Crystal, Method, Formation enthalpy [eV/atom], experiment
B2 YAg, vdW-DF2, -0.40, formation enthalpy -53.6 kJ/mol